First-principles data

Calculations on Ni₂AgIn₄ in R-3m, No. 166 with WC yield a calculated band gap of 0.00 eV.
Calculations on Pb₂CdI₆ in P-31m, No. 162 (at 6 GPa) with HSE06+D3 yield a calculated band gap of 2.15 eV.
Calculations on Sr₂Pt₄GaSb₃ in P-4m2, No. 115 with r²SCAN yield a calculated band gap of 0.00 eV.
Calculations on Ba₃GaSb₃ in Pnma, No. 62 with HSE yield a calculated band gap of 0.83 eV.
With r2SCAN+rVV10, we obtain for Pb₂TiSe₂S₂ in Fmm2, No. 42 (on the lattice of Cd2TiSe2S2) a calculated band gap of 0.00 eV.
With DD-r2SCANH with spin-orbit coupling, we obtain for AgZn₂InTe₄ in I-42m, No. 121 a calculated band gap of 1.42 eV.
With r2SCAN+rVV10, we obtain for NiAg2Cu2Al5 in Cm a calculated band gap of 0.00 eV.
Calculations on Sr(BrO3)2 in P21 with G0W0 with spin-orbit coupling yield a calculated band gap of 6.99 eV.
Calculations on RaGdCuSe3 in Cmcm with HSE yield a calculated band gap of 1.86 eV.
Calculations on Hf₂TiPt₂NiAl₃ in Amm2, No. 38 with WC yield a calculated band gap of 0.00 eV.
Calculations on C₁₈H₁₆FNO₂S₂ in P-1, No. 2 with r2SCAN+rVV10 yield a calculated band gap of 3.43 eV.
Calculations on ordered Mg₀.₂₅Cd₀.₅Zn₀.₂₅Te in R3m, No. 160 (R3m order with 30% unlike pairs) with HSE yield a calculated band gap of 1.79 eV.
With HSE12s, we obtain for MgCu2-type ScNi₂ a calculated band gap of 0.00 eV.
With HSE, we obtain for Al₂SbO₆ in P4₂/mnm, No. 136 a calculated band gap of 0.00 eV.
Calculations on Cu3P4S3Br3 in Pnma with HSE yield a calculated band gap of 2.71 eV.
Calculations on NaTiCl₂F₂ in C2/c, No. 15 with HSE yield a calculated band gap of 3.45 eV.
Calculations on Sc₃Sb₂P in Fddd, No. 70 with r²SCAN yield a calculated band gap of 0.00 eV.
With HSE06+D3, we obtain for C22H8S6 in P-1 (at 0.5 GPa) a calculated band gap of 1.50 eV.
Measurements on NbRu3 (phase not stated) find a band gap of 0 eV (a metal, no gap). Calculations on NbRu₃ in Pmm2, No. 25 with HSE yield a calculated band gap of 0.00 eV.
When CuAlTe2 (I-42d) is measured, the band gap is 2.06 eV. Calculations on CuAlTe2 in I-42d with PBE0 yield a calculated band gap of 2.86 eV.
Calculations on TiS₂Cl₂ in C2/m, No. 12 with HSE yield a calculated band gap of 1.94 eV.
With MS0, we obtain for dipotassium cyanamide (K₂CN₂) in C2/m, No. 12 a calculated band gap of 3.83 eV.
Calculations on lithium hexachlorohafnate (Li₂HfCl₆) in R-3, No. 148 (-1% uniaxial strain along [11-20]) with DD-r2SCANH yield a calculated band gap of 7.33 eV.
Calculations on Y2SiCrO8 in I-4 (at 2 GPa) with revPBE0 yield a calculated band gap of 2.75 eV.